{"formula": "orthorhombic SnGaMg6", "sg": "Amm2, no. 38", "xc": "r2SCAN+SOC", "density of states within about 0.2 eV of the Fermi level [states/eV per atom]": 0.311}
{"formula": "Sb2Te (0001) [P-3m1] contact to BiVO4 (010) [Pbcn]", "xc": "r2SCAN+rVV10 with HSE06 band edges", "remark": "this method failed a lab check: a barrier's change between two metals on one substrate", "electron barrier [eV]": 0.422, "hole barrier [eV]": 3.13}
{"formula": "Ga3AlSb4", "sg": "Amm2", "xc": "PET-OMat-S (machine-learned potential)", "formation energy [eV per atom]": -0.14}
{"formula": "tetragonal PdIrNi4", "sg": "P4/mmm, no. 123", "xc": "r2SCAN", "colour CIELAB (L*)": 87, "colour CIELAB (a*)": 3, "colour CIELAB (b*)": 4, "colour CIELAB (C*)": 6}
{"formula": "chalcopyrite CdSiP2", "case": "P on the Cd site (PCd)", "xc": "r2SCAN with HSE06 band edges", "transition level above valence band (+3/+2) [eV]": 0.10, "transition level below conduction band (+3/+2) [eV]": 1.91, "transition level above valence band (+2/+1) [eV]": 0.43, "transition level below conduction band (+2/+1) [eV]": 1.58, "transition level above valence band (+1/0) [eV]": 1.02, "transition level below conduction band (+1/0) [eV]": 1.00}
{"formula": "wurtzite CdSe", "sg": "P63mc, no. 186", "case": "-0.5% biaxial strain in the (0001) plane", "xc": "PBEsol", "remark": "without LO-TO splitting", "highest zone-center phonon [cm⁻¹]": 187}
{"formula": "Ni3Mg2Si Laves phase", "case": "-2% uniaxial strain along [0001]", "xc": "r2SCAN", "density of states within about 0.2 eV of the Fermi level [states/eV per atom]": 0.352, "energy relative to the unstrained cell [meV/atom]": 4.182, "uniaxial stress, positive in tension [GPa]": -5.106}
{"formula": "triclinic VNbF6", "sg": "P-1, no. 2", "case": "(110) surface, terminated by F over F and F", "xc": "r2SCAN+U", "surface energy [J/m²]": 0.43}
{"formula": "amorphous Hf82Zr10La8 oxynitride with 42% N", "xc": "r2SCAN+rVV10", "remark": "a learned potential made the glass", "harmonic heat capacity (500 K) [J/(g K)]": 0.306, "harmonic heat capacity (600 K) [J/(g K)]": 0.316}
{"formula": "TbNaCs2Br6 elpasolite", "xc": "r2SCAN+rVV10", "distance to the next valence band [eV]": 0.00}
{"formula": "tetragonal BiCuBaAs", "sg": "P4/nmm, no. 129", "xc": "r2SCAN+rVV10", "electrons per atom (filled shells, Bi 6p)": 3.6, "band centre from the Fermi level (filled shells, Bi 6p) [eV]": -2.19, "electrons per atom (filled shells, As 4s)": 1.8, "band centre from the Fermi level (filled shells, As 4s) [eV]": -10.74, "electrons per atom (filled shells, As 4p)": 4.5, "band centre from the Fermi level (filled shells, As 4p) [eV]": -2.64}
{"formula": "Mg(OH)Cl", "sg": "P63mc", "xc": "r2SCAN+rVV10", "calculated band gap [eV]": 5.15}
{"formula": "monoclinic C6H6AgBF4N4", "sg": "Pc, no. 7", "case": "holes in the valence band", "xc": "HSE06 with spin–orbit coupling", "highest power factor over relaxation time (300 K) [×10¹⁰ W/(m K² s)]": 6.7, "highest power factor over relaxation time (600 K) [×10¹⁰ W/(m K² s)]": 11, "highest power factor over relaxation time (900 K) [×10¹⁰ W/(m K² s)]": 13}
{"formula": "MnZrSe4", "sg": "C2/m", "xc": "r2SCAN+rVV10", "remark": "metallic, and in good metals electrons carry most of the heat", "bulk over shear modulus": 1.80, "longitudinal sound speed [km/s]": 3.23, "transverse sound speed [km/s]": 1.82, "mean sound speed [km/s]": 2.03, "Debye temperature [K]": 211, "minimum lattice thermal conductivity [W/(m K)]": 0.47}
{"formula": "triclinic TiZr3Pb4O12", "sg": "P1, no. 1", "xc": "r2SCAN", "hole mass (at 23° from the normal to the bc plane) [m_e]": 0.60, "hole mass (at 2° from [1−1−1]) [m_e]": 1.1, "hole mass (at 29° from [110]) [m_e]": 1.2}
{"formula": "stibnite Sb2S3", "xc": "BEEF-vdW", "lattice constant a [Å]": 12.157, "lattice constant b [Å]": 3.896, "lattice constant c [Å]": 11.547, "experiment": "a = 11.311, b = 3.839, c = 11.223 Å (diffraction, on the paper's own axes)"}
{"formula": "Mg2ZnN2", "sg": "I4/mmm", "case": "-2.4% biaxial strain in the (100) plane", "xc": "r2SCAN", "energy relative to the unstrained cell [meV/atom]": 16.59, "mean in-plane stress, positive in tension [GPa]": -9.589}
{"formula": "Ta2Fe21B6", "sg": "Fm-3m", "xc": "r2SCAN", "sizes of spin moments (with spin-orbit coupling, Ta) [μB]": 0.60, "sizes of spin moments (with spin-orbit coupling, B) [μB]": 0.20, "net spin moment (with spin-orbit coupling) [μB per formula unit]": 46.88}
{"formula": "alpha-V2Mg2O7", "sg": "P21/c, no. 14", "case": "interstitial vanadium", "xc": "r2SCAN with HSE06 band edges", "transition level above valence band (+1/0) [eV]": 3.47, "transition level below conduction band (+1/0) [eV]": 1.31, "transition level above valence band (0/-1) [eV]": 3.94, "transition level below conduction band (0/-1) [eV]": 0.84}
{"formula": "tetragonal Hg2SrF8", "sg": "I-4, no. 82", "xc": "r2SCAN", "formation energy [eV per atom]": -2.06}
{"formula": "tetragonal AlZn2Cr", "sg": "P4/mmm, no. 123", "xc": "r2SCAN", "volume [Å³ per atom]": 14.2}
{"formula": "tetragonal Cd3Mg2S5", "sg": "I-4m2, no. 119", "xc": "r2SCAN", "shear modulus (Hill average) [GPa]": 18.55, "Young's modulus (Hill average) [GPa]": 50.52, "elastic constant C11 [GPa]": 92.68, "elastic constant C12 [GPa]": 37.05, "elastic constant C13 [GPa]": 54.06}
{"formula": "CaAlB3O7", "sg": "Cmme", "case": "(110) surface, ending in half a plane of BO over O", "xc": "r2SCAN", "outer atoms move out from slab middle (O) [Å]": -0.93, "outer atoms move out from slab middle (B) [Å]": -0.10}
{"formula": "orthorhombic NiHo2BaO5", "sg": "Immm, no. 71", "xc": "r2SCAN+U", "mean Bader basin volume (Ba) [Å³]": 22.8, "mean Bader basin volume (Ho) [Å³]": 12.9, "mean Bader basin volume (Ni) [Å³]": 8.4, "mean Bader basin volume (O) [Å³]": 12.9}